Crystal & Symmetry & Functional & Result & lab value \\
\hline
SmMn(SeO$_3$)$_2$Cl & P-1, triclinic & r2SCAN+U & G-modulus 25.3 GPa; Young modulus 64.8 GPa; Poisson's coefficient ν 0.28; crystal density 4.71 g/cm3; bulk modulus (K) 47.5 GPa; universal anisotropy index A^U 0.56 & - \\
tetragonal CrB & I41/amd & r²SCAN & G-modulus 243 GPa; Young modulus 562 GPa & - \\
Rb$_2$PdCr$_2$Te$_2$Se$_2$ & Fmm2, orthorhombic & r2SCAN+rVV10 & G-modulus 11 GPa; Young modulus 28 GPa & - \\
SrAl$_2$Si$_2$ & Pnma, orthorhombic & r²SCAN & G-modulus 33.8 GPa; Young modulus 86.4 GPa; Poisson's coefficient ν 0.28; crystal density 2.95 g/cm3; bulk modulus (K) 64.5 GPa; universal anisotropy index A^U 0.34 & SrAl2Si2 (alpha, trigonal CaAl2Si2-type, P-3m1): bulk modulus = 64 GPa (powder, 300 K, high-pressure synchrotron XRPD) \\
Cu$_6$VWSe$_8$ & F-43m, cubic & r²SCAN & G-modulus 18.3 GPa; Young modulus 47.1 GPa; Poisson's coefficient ν 0.29; crystal density 5.84 g/cm3; bulk modulus (K) 37.0 GPa; universal anisotropy index A^U 0.04 & - \\
Zr$_3$TaC$_4$ & Pm-3m, cubic & r²SCAN & G-modulus 197 GPa; Young modulus 470 GPa; Poisson's coefficient ν 0.20; crystal density 8.35 g/cm3; bulk modulus (K) 257 GPa; universal anisotropy index A^U 0.01 & - \\
Ru2PrSiC & Cmcm, No. 63 & r²SCAN & G-modulus 82 GPa; Young modulus 215 GPa & - \\
Mg$_{16}$ZrAl$_{12}$ & R3m, rhombohedral & r²SCAN & G-modulus 29.8 GPa; Young modulus 76.3 GPa; Poisson's coefficient ν 0.28; crystal density 2.36 g/cm3; bulk modulus (K) 58.2 GPa; universal anisotropy index A^U 0.34 & - \\
MnFeRuGe & F-43m, cubic & r²SCAN & G-modulus 87.1 GPa; Young modulus 221 GPa; Poisson's coefficient ν 0.27; crystal density 9.24 g/cm3; bulk modulus (K) 161 GPa; universal anisotropy index A^U 1.3 & - \\
CaCuF4 & I4/mcm & r2SCAN+U & G-modulus 38 GPa; Young modulus 100 GPa & - \\
CaHf$_4$O$_9$ & C2/m, monoclinic & r²SCAN & G-modulus 64 GPa; Young modulus 171 GPa & - \\
Ba$_2$Ca$_3$Au$_2$ & C2/m, monoclinic & r²SCAN & G-modulus 9.3 GPa; Young modulus 24.2 GPa; Poisson's coefficient ν 0.30; crystal density 5.06 g/cm3; bulk modulus (K) 19.9 GPa; universal anisotropy index A^U 1.0 & - \\
Zr$_5$CoBi$_3$ & P6$_3$/mcm, hexagonal & r²SCAN & G-modulus 58.2 GPa; Young modulus 147 GPa; Poisson's coefficient ν 0.27; crystal density 9.61 g/cm3; bulk modulus (K) 106 GPa; universal anisotropy index A^U 0.08 & - \\
InCo2Pr & Pmma, No. 51 & GGA-PBEsol & G-modulus 34 GPa; Young modulus 90 GPa & - \\
Rh5Ga4Ge & P4/mmm & r²SCAN & G-modulus 55.5 GPa; Young modulus 153 GPa; Poisson's coefficient ν 0.38; crystal density 10.5 g/cm3; bulk modulus (K) 206 GPa; universal anisotropy index A^U 1.4 & - \\
Na$_2$MgTl & F-43m, cubic & r²SCAN & G-modulus 13 GPa; Young modulus 33 GPa & - \\
TlCu$_4$Se$_3$ & P4/mmm, tetragonal & r²SCAN & G-modulus 17.3 GPa; Young modulus 46.7 GPa; Poisson's coefficient ν 0.35; crystal density 7.44 g/cm3; bulk modulus (K) 50.9 GPa; universal anisotropy index A^U 0.34 & - \\
Ag$_2$Zn & C2/m, monoclinic & r²SCAN & G-modulus 23.9 GPa; Young modulus 66.5 GPa; Poisson's coefficient ν 0.39; crystal density 9.64 g/cm3; bulk modulus (K) 103 GPa; universal anisotropy index A^U 5.1 & - \\
LaRh$_2$B$_2$N & I4/mmm, tetragonal & r²SCAN & G-modulus 86.7 GPa; Young modulus 228 GPa; Poisson's coefficient ν 0.32; crystal density 8.36 g/cm3; bulk modulus (K) 210 GPa; universal anisotropy index A^U 0.36 & - \\
HfNi$_3$P$_2$ & C2/m, monoclinic & r²SCAN & G-modulus 82 GPa; Young modulus 218 GPa & - \\
YNi$_2$Zn$_3$ & P6/mmm, hexagonal & r²SCAN & G-modulus 54.7 GPa; Young modulus 142 GPa; Poisson's coefficient ν 0.30; crystal density 7.41 g/cm3; bulk modulus (K) 119 GPa; universal anisotropy index A^U 0.05 & - \\
Sc$_4$Mg$_3$Bi & C2/m, monoclinic & r²SCAN & G-modulus 26.5 GPa; Young modulus 68.4 GPa; Poisson's coefficient ν 0.29; crystal density 4.09 g/cm3; bulk modulus (K) 53.8 GPa; universal anisotropy index A^U 2.8 & - \\
NaTlRhMo$_2$O$_3$(PO$_4$)$_3$ & P1, triclinic & r2SCAN+U & G-modulus 54 GPa; Young modulus 137 GPa & - \\
rhodium silicide (RhSi) & Pnma, orthorhombic & r²SCAN & G-modulus 105 GPa; Young modulus 270 GPa; Poisson's coefficient ν 0.29; crystal density 7.96 g/cm3; bulk modulus (K) 204 GPa; universal anisotropy index A^U 0.56 & density = 8.071 g/cm³ (MnP type, X-ray density) \\